Calculated properties

## P-4m2 InGaSb2(001) [zincblende (100)] on F-43m ZnTe(100), fit 2
r2SCAN+rVV10 results
shortest interatomic distance across the interface: 2.57 Å

## Al₂Ga₂Sb₃As in #5
r2SCANh results
calculated Eg (direct): 1.54 eV
calculated band gap including spin-orbit coupling: 1.25 eV
calculated density: 4.83 g/cc
E_hull (compound itself excluded from the hull): 39 meV/atom

## Ca₃BiN(100) [Pm3̄m] with a GeAsSe(001) [Pnna] overlayer
r2SCAN+rVV10 results
ideal work of separation: 1.15 J/m2
shortest interatomic distance across the interface: 1.80 Å
interfacial dipole shift: 2.06 eV

## AgTlI₂ in #140
r2SCAN+rVV10 results
mean onsite force constant of the thallium atoms: 19 N/m
mean onsite force constant of the silver atoms: 34 N/m
mean onsite force constant of the iodine atoms: 47 N/m

## AgSeO₃ in #12
r2SCAN+rVV10 results
sliding barrier ΔE_slide: 10.18 meV/Å²

## ordered Cd₀.₂Zn₀.₈Se in #156
r2SCAN meta-GGA results
low-frequency dielectric constant: 9.5

## NbSbO₄ in #33
r2SCAN0 results
calculated Eg (direct): 4.84 eV
lab value: band gap 3.1 eV (powder, diffuse reflectance)

## MnCrS4 in C2/m
r2SCAN+rVV10 results
stiffness coefficient c44: 34.8 GPa
stiffness coefficient c55: 23.8 GPa
stiffness coefficient c66: 29.9 GPa
stiffness coefficient c15: -8.0 GPa
stiffness coefficient c25: -8.1 GPa
stiffness coefficient c35: -24.7 GPa

## Pd27Te5 in F-43m
r2SCAN meta-GGA results
calculated density: 11.35 g/cc
E_hull (compound itself excluded from the hull): 27 meV/atom
E_coh: 3.98 eV/atom
electronic density of states at the Fermi level N(EF): 0.62 per eV per atom

## BaSb₂O₆ in #55
HISS results
lowest optical-branch frequency at the BZ center (negative for an imaginary mode): 71.73 cm⁻¹

## ZnBr₂·2H₂O in #71
r2SCAN+rVV10 shifted to the HSE06 gap results
refractive index at 589 nm for light polarized along a: 1.72
refractive index along the b axis at 589 nm: 1.74
refractive index along the c axis at 589 nm: 1.72

## CrPd4, (001) film, about 8 Å thick, with Ta for the outermost Cr
HSE06 hybrid DFT results
electronic DOS in a window of about ±0.2 eV centered on the Fermi energy: 0.382 states/eV per atom
DOS spin polarization near EF: -12.12 %
highest spin magnetic moment among all atomic sites: 3.797 μB

## CrV₈ in #139, lattice parameters set to Ti₈Cr values
HSE06 hybrid DFT results
calculated electronic band gap: 0.00 eV

## tetragonal LaOCl in P4/nmm, neutral La vacancy, La-rich
r2SCAN meta-GGA results
energy of formation with atoms fixed at their unrelaxed positions: 15.16 eV
net magnetic moment change Δμ: 1 μB

## Y₆GeAs₂Se₃ in #12
r2SCAN meta-GGA results
Y–Ge nearest-neighbor distance: 2.83 Å
Y–As nearest-neighbor distance: 2.86 Å
Y–Se nearest-neighbor distance: 2.95 Å

## CuAlTe₂(110) [I4̄2d] covered by HfO₂(110) [Fm3̄m]
r2SCAN+rVV10 with HSE06 band edges results
Ev(HfO₂) - Ev(CuAlTe₂): -3.33 eV
Ec(HfO₂) - Ec(CuAlTe₂): -0.01 eV

## Co₃NbSi₄ in #146
GFN1-xTB (tight binding) results
lowest optical-branch frequency at the BZ center (negative for an imaginary mode): 88.99 cm⁻¹

## C₆H₂₄N₄O₈ in #2
r2SCAN+rVV10 results
per-atom electron population of the occupied N(2p) states: 3.6
band center ε_2p − E_VBM of occupied N states: -4.83 eV

## Ti₃ZrC₂Sb₂ in #156
r2SCAN meta-GGA results
lightness in the CIE L*a*b* color space: 77
a* coordinate in CIELAB color space: 4
b*: 11
C*: 11

## GaAg₂BO₄ in #82, Si at the Ga position
r2SCAN with HSE06 band edges results
(+1/0) charge transition level below the CBM: 0.04 eV

## BaC₂O₄ in #2
r2SCAN shifted to the HSE06 gap results
n (λ = 589 nm, E at 43° to a): 1.55
n (λ = 589 nm, E at 48° to a): 1.69
refractive index at 589 nm in a direction 35° from the b axis: 1.85

## CuFeC₅N₆O in #107, under biaxial strain of +2.4% in the (001) plane, other dimensions fixed
HSE06 hybrid DFT results
lowest optical-branch frequency at the BZ center (negative for an imaginary mode): 47.38 cm⁻¹

## AuLa in #62
r2SCAN+D4 results
enthalpy of formation: -0.88 eV/atom

## Cd₅Mg₂Te₇ in #44
PET-OMat-S (machine-learned potential) results
volume per atom: 35.8 A^3/atom

## ordered Zr₀.₅Ti₀.₅As in #186
r2SCAN meta-GGA results
interband imaginary permittivity ε″ at 0.5 eV: 53
interband imaginary permittivity ε″ at 0.75 eV: 44
interband imaginary permittivity ε″ at 1 eV: 35
interband imaginary permittivity ε″ at 1.25 eV: 32
interband imaginary permittivity ε″ at 1.5 eV: 25
interband imaginary permittivity ε″ at 2 eV: 15

## Nb₃S₄ in #176, Fe at the Nb position, sublattice concentration 1/12
DFT (PBEsol) results
electronic DOS in a window of about ±0.4 eV centered on the Fermi energy: 0.405 states/eV per atom
DOS spin polarization near EF: 0.30 %
net spin magnetisation per cell: 2.085 μB
highest spin magnetic moment among all atomic sites: 2.272 μB

## Fr2NiCl5 in P4/mmm
r2SCAN+U+rVV10 results
francium electric field gradient (Vzz): 24.4 ×10²¹ V/m²
ηQ(Fr): 0.14
nickel electric field gradient (Vzz): 0.25 ×10²¹ V/m²
ηQ(Ni): 0.00
magnitude of e²qQ/h at the Ni site: 0.998 MHz
highest Ni NQR frequency: 0.499 MHz

## X2-Lu₂SiO₅, native Lu interstitial
r2SCAN with HSE06 band edges results
(+3/+2) charge transition level above the VBM: 4.61 eV
(+3/+2) charge transition level below the CBM: 1.64 eV
(+2/+1) charge transition level above the VBM: 5.21 eV
(+2/+1) charge transition level below the CBM: 1.04 eV
(+1/0) charge transition level above the VBM: 5.50 eV
(+1/0) charge transition level below the CBM: 0.75 eV

## P21/c La2Si2O7(011) on Pbcn CaNb2O6(110)
r2SCAN+rVV10 results
ideal work of separation: 1.25 J/m2
shortest interatomic distance across the interface: 1.99 Å
interfacial dipole shift: -2.01 eV

## AgGaSeS in Cc, (11-1) surface, ending in Ag over S, from the bulk band edges
HSE06 hybrid DFT results
surface electron affinity χ: 4.29 eV

## Rh₃Ca₂Ge in #166
r2SCAN meta-GGA results
shear modulus G: 52 GPa
modulus of elasticity: 137 GPa

## Fr2Mg2(SO4)3 in P213
HSE06 hybrid DFT results
calculated electronic band gap: 7.52 eV